DFT results

crystal	symmetry	case	expt.	method	result
hafnium tantalum carbide HfTa$_2$C$_3$	I4/mmm	-	-	PBEsol	lowest q = 0 optical phonon frequency ν$_{opt}$ (minus sign if imaginary) 138.7 cm⁻¹; average linear CTE at 300 K 5.693 ppm/°C; Grüneisen constant γ at 300 K 1.968; constant-pressure heat capacity at 300 K 113.04 J/(mol K); entropy at 298.15 K 125.94 J/(mol K)
SnIr$_2$Se$_2$S	Pm	element: Sn	-	a learned potential, harmonic, at constant volume, on a structure that the potential relaxed and DFT didn't	MLIP harmonic C$_V$(298 K) 137.4 J/(mol K)
Zn$_2$AlSbN$_4$	I$\bar{4}$	element: Sb	-	PBEsol, harmonic, at constant volume	constant-volume heat capacity at 298 K (PBEsol, harmonic approximation) 144.0 J/(mol K)
LiZr2TcIn2	P4/mmm	-	-	a learned potential, harmonic, on a structure that the potential relaxed and DFT didn't	upper edge divided by lower edge of the lowest-frequency gap in the phonon spectrum computed with a machine-learning force field (1 without a gap) 1.4; zero-point energy from a machine-learned potential 30.6 meV atom⁻¹; vibrational entropy at 298 K from a machine-learning potential 211.2 J/(mol K)
LaBi2O3	P-3m1	-	-	r²SCAN+rVV10, harmonic	ratio of the frequencies just above and just below the lowest phonon gap in r2SCAN (1 for a gapless spectrum) 1.14; zero-point energy E$_{ZP}$ from r2SCAN phonons 41.1 meV atom⁻¹; entropy of lattice vibrations at 298 K at the r2SCAN level 193.8 J/(mol K)
Ga$_2$PSb	I$\bar{4}$2d	-	-	PET-OMAD-S (machine-learned potential)	lowest q = 0 optical phonon frequency ν$_{opt}$ (minus sign if imaginary) 68.22 cm⁻¹; average linear CTE at 300 K 5.742 ppm/°C; Grüneisen constant γ at 300 K 0.679; constant-pressure heat capacity at 300 K 92.04 J/(mol K); entropy at 298.15 K 131.56 J/(mol K)
SmPdSn intermetallic	Pnma	-	-	r²SCAN, harmonic	entropy of lattice vibrations at 298 K at the r2SCAN level 130.5 J/(mol K); r2SCAN frequency of the softest cell-doubling mode (imaginary shown as negative) 42 cm⁻¹; highest Γ-point phonon frequency without LO-TO splitting (r2SCAN) 187 cm⁻¹; average phonon frequency ⟨ω⟩ calculated with r2SCAN 108 cm⁻¹; zero-point energy E$_{ZP}$ from r2SCAN phonons 20.1 meV atom⁻¹; max. imag. phonon freq. (r2SCAN, listed as negative, 0 if none) 0 cm⁻¹
thallium yttrium copper telluride Tl$_2$YCuTe$_3$	R3m	element: Cu	-	PET-OMAD, harmonic (on a structure that the potential relaxed and DFT didn't)	upper edge divided by lower edge of the lowest-frequency gap in the phonon spectrum computed with a machine-learning force field (1 without a gap) 1; zero-point energy from a machine-learned potential 16.2 meV atom⁻¹; vibrational entropy at 298 K from a machine-learning potential 359.8 J/(mol K); MLIP harmonic C$_V$(298 K) 171.5 J/(mol K); copper phonon band centre from a machine-learned interatomic potential 117 cm⁻¹; MLIP-predicted per-axis RMS thermal displacement of Cu atoms at 298 K 0.171 angstrom
CaZnC2O6	R-3	-	-	PET-OMAD-S (machine-learned potential)	average linear CTE at 300 K 6.939 ppm/°C; Grüneisen constant γ at 300 K 0.765; constant-pressure heat capacity at 300 K 161.3 J/(mol K); entropy at 298.15 K 177.6 J/(mol K)
CaPb intermetallic	P4/mmm	-	standard entropy = 80.8 J/(mol K) (298 K)	PBEsol	average linear CTE at 300 K 24.22 ppm/°C; Grüneisen constant γ at 300 K 1.903; constant-pressure heat capacity at 300 K 51.34 J/(mol K); entropy at 298.15 K 94.50 J/(mol K)
HfIr$_3$ intermetallic	Pm$\bar{3}$m	-	-	PET-OMAD-S (machine-learned potential)	lowest q = 0 optical phonon frequency ν$_{opt}$ (minus sign if imaginary) 131.0 cm⁻¹; average linear CTE at 300 K 7.306 ppm/°C; Grüneisen constant γ at 300 K 2.261; constant-pressure heat capacity at 300 K 97.56 J/(mol K); entropy at 298.15 K 146.48 J/(mol K)
K3As	P63/mmc	-	-	PET-OMAD-S (machine-learned potential)	entropy at 298.15 K 196.36 J/(mol K)
cubic boron monoarsenide (BAs)	-	P = 3 GPa	BAs (F-43m) at ambient pressure: Grüneisen parameter = 0.84 (300 K, from expansion and specific heat), heat capacity = 32.382 J/(mol K) (298.15 K), standard entropy = 31.5 J/(mol K) (298 K); BAs (zinc blende, F-43m) at ambient pressure: linear thermal expansion coefficient = 3.85 10⁻⁶/K (298 K, temperature-dependent X-ray diffraction)	PBEsol	average linear CTE at 300 K 3.502 ppm/°C; Grüneisen constant γ at 300 K 0.768; constant-pressure heat capacity at 300 K 33.86 J/(mol K); entropy at 298.15 K 31.12 J/(mol K)
CdO	Fm-3m	-	linear thermal expansion coefficient = 13.2 10⁻⁶/K (293 K), heat capacity = 43.43 J/(mol K) (B1, 298 K), standard entropy = 54.8 J/(mol K) (monteponite, 298.15 K)	PBEsol	average linear CTE at 300 K 12.76 ppm/°C; Grüneisen constant γ at 300 K 1.965; constant-pressure heat capacity at 300 K 45.72 J/(mol K); entropy at 298.15 K 57.04 J/(mol K)
Cs$_3$BrCl$_2$	P$\bar{3}$m1	-	-	PBEsol	average linear CTE at 300 K 51.00 ppm/°C; Grüneisen constant γ at 300 K 2.311; constant-pressure heat capacity at 300 K 163.62 J/(mol K); entropy at 298.15 K 320.10 J/(mol K)
Ge$_5$Si	I$\bar{4}$m2	-	-	PBEsol	lowest q = 0 optical phonon frequency ν$_{opt}$ (minus sign if imaginary) 75.90 cm⁻¹; average linear CTE at 300 K 5.498 ppm/°C; Grüneisen constant γ at 300 K 0.708; constant-pressure heat capacity at 300 K 136.20 J/(mol K); entropy at 298.15 K 180.36 J/(mol K)